Q: What does r²SCAN, of the electrons alone, at long wavelengths give for RbNaBe2F6 [P1]?
A: The birefringence is 0.015 and the refractive index is 1.350.

Task: estimate the PET-OMAD-S (machine-learned potential) result for RuSiV [F-43m, No. 216].
Answer: volume 15.0 Å³/atom

Task: estimate the PBEsol result for OZn [F-43m, No. 216] (at 6 GPa).
Answer: elastic constant C44 56.65 GPa, Poisson's ratio (Hill average) 0.409, longitudinal speed of sound in a polycrystal 6.046 km/s, transverse speed of sound in a polycrystal 2.368 km/s and elastic Debye temperature 355.6 K
In the lab, OZn (P63mc) at ambient pressure shows a longitudinal speed of sound of 6.4 km/s (300 K). In the lab, OZn (wurtzite, P63mc) at ambient pressure shows a Poisson's ratio of 0.353 (Voigt average from measured single-crystal stiffnesses). In the lab, OZn (zincite, P63mc) at ambient pressure shows a transverse speed of sound of 2.95 km/s and a Debye temperature of 410 K (from elastic constants).

Q: What does PBEsol+D3(BJ) give for spinel Ga2O4Zn [Fd-3m, No. 227] (+3% uniaxial deformation along [111])?
A: The calculated smallest direct gap is 2.552 eV.

Task: estimate the r2SCAN result for TmZn3 [Pnma, No. 62].
Answer: density 8.74 g/cm³, energy above competing phases -10 meV/atom and states at Fermi level 0.38 per eV per atom

Task: estimate the PW91 result for InTe [Fm-3m, No. 225] (at 2 GPa).
Answer: volume 29.6 Å³/atom
When InTe (Fm-3m) at ambient pressure is measured, the volume is 29.22 Å³/atom (diffraction).

Task: estimate the HSEsol result for K4Sb2Br3Cl9 [P-1].
Answer: formation energy -1.36 eV/atom

Task: estimate the PBEsol result for AcLa3Sb2 [P-4m2, No. 115].
Answer: density 7.46 g/cm³ and states at Fermi level 1.11 per eV per atom

Q: What does r2SCAN give for Ca2Ir [Cmce, No. 64]?
A: The density is 5.62 g/cm³, the cohesive energy is 4.06 eV/atom and the states at Fermi level is 0.41 per eV per atom.

Q: What does r2SCAN give for LaNi2Si2 [I4/mmm]?
A: The density of states within about 0.2 eV of the Fermi level is 0.712 states/eV per atom, the Drude plasma energy (mean over directions) is 4.621 eV, the Drude plasma energy (in the basal plane) is 4.348 eV, the Drude plasma energy (along c) is 5.123 eV, the resistivity times mean free path, ρλ (mean over directions) is 11.86 10⁻¹⁶ Ω m² and the resistivity times mean free path, ρλ (in the basal plane) is 12.48 10⁻¹⁶ Ω m².

Q: What does PET-OMAD-S (machine-learned potential) give for LiO3Ta [P6_322, No. 182]?
A: The shear modulus (Hill average) is 128.2 GPa, the Young's modulus (Hill average) is 312.3 GPa, the Poisson's ratio (Hill average) is 0.218, the longitudinal speed of sound in a polycrystal is 6.653 km/s, the transverse speed of sound in a polycrystal is 3.997 km/s and the elastic Debye temperature is 615.9 K.
Experiment gives LiO3Ta (R3c) a Young's modulus of 200 GPa (approximate value), a longitudinal speed of sound of 6.19 km/s (acoustic velocity for backward Brillouin scattering) and a Debye temperature of 452 K (single crystal, diffraction). Experiment gives LiO3Ta (trigonal, R3c) a shear modulus of 92.02 GPa (298 K, Hill average of measured adiabatic single-crystal elastic constants), a Poisson's ratio of 0.207 (298 K, Hill average of measured adiabatic single-crystal elastic constants) and a transverse speed of sound of 3.514 km/s (298 K, Hill average of single-crystal elastic constants).

Q: What does r²SCAN+rVV10 give for ILa2Os2 [P6_3/mmc, No. 194]?
A: The density is 9.09 g/cm³, the energy above competing phases is -40 meV/atom, the cohesive energy is 6.08 eV/atom and the states at Fermi level is 1.19 per eV per atom.

Q: What does RPBE give for the (112) surface of UCuAs2 [P4/nmm]?
A: The adsorption energy of H by RPBE is -0.63 eV.

Task: estimate the PBEsol result for GeMgNa [P4/nmm, No. 129].
Answer: lowest optical phonon at the zone centre (negative if imaginary) 96.11 cm⁻¹

Q: What does PBEsol give for Zn2STe [P3m1] (remark: doubtful: the gap is so narrow that the bands may be inverted)?
A: The mean electron effective mass is 0.12 m_e.

Q: What does the Bethe-Salpeter equation (on r²SCAN's bands) give for beta-GaNaO2?
A: The binding energy of the lowest singlet exciton by the Bethe-Salpeter equation is 0.557 eV, the height of the first bright exciton above the lowest singlet is 0.000 meV, the separation of the lowest singlet from the first that isn't dark is 0.000 meV, the total oscillator strength of the first bright exciton is 1.24 per nm³, the best-polarised oscillator strength of the first bright exciton is 3.7 per nm³ and the height of the lowest singlet exciton above the lowest triplet is 104.9 meV.